Computed values

Sc2Ir3Si5 (space group C2/c) by r2SCAN meta-GGA → average volume per atom 15.6 Å³ per atom
LiKTe (space group No. 129), -1% uniaxial strain along [001] by PET-OMat-S (machine-learned potential) → average volume per atom 30.3 Å³ per atom [experiment: unstrained LiKTe (P4/nmm): volume 30.12 Å³/atom (diffraction)]
cristobalite-type BPO$_{4}$ (space group No. 82), at 16 GPa by DFT (PBEsol) → average volume per atom 8.6 Å³ per atom [experiment: BPO4 (I-4) at ambient pressure: volume 10.38 Å³/atom (diffraction)]
Be$_{4}$PtIr$_{5}$ (space group No. 123) by r2SCAN meta-GGA → average volume per atom 11.6 Å³ per atom
zinc-blende AlP by r2SCAN meta-GGA → average volume per atom 20.6 Å³ per atom
BaGe2As2 (space group P42mc) by r2SCAN meta-GGA → average volume per atom 26.9 Å³ per atom [experiment: volume 26.26 Å³/atom (diffraction)]
TiBaS$_{3}$ (space group No. 36) by r2SCAN meta-GGA → average volume per atom 23.4 Å³ per atom [experiment: TiBaS3 (P63/mmc): volume 22.92 Å³/atom (diffraction)]
HfSrP$_{2}$ (space group No. 166) by r2SCAN+rVV10 → average volume per atom 22.5 Å³ per atom
BiTeO$_{3}$F (space group No. 4) by r2SCAN+D4 → average volume per atom 15.4 Å³ per atom
Gd$_{4}$Ba$_{3}$O$_{9}$ (space group No. 146) by r2SCAN meta-GGA → average volume per atom 17.7 Å³ per atom
Pd (space group No. 225) by DFT-LDA → average volume per atom 14.2 Å³ per atom [experiment: volume 14.75 Å³/atom (diffraction)]
WPdSi (space group F-43m) by RPBE → average volume per atom 17.4 Å³ per atom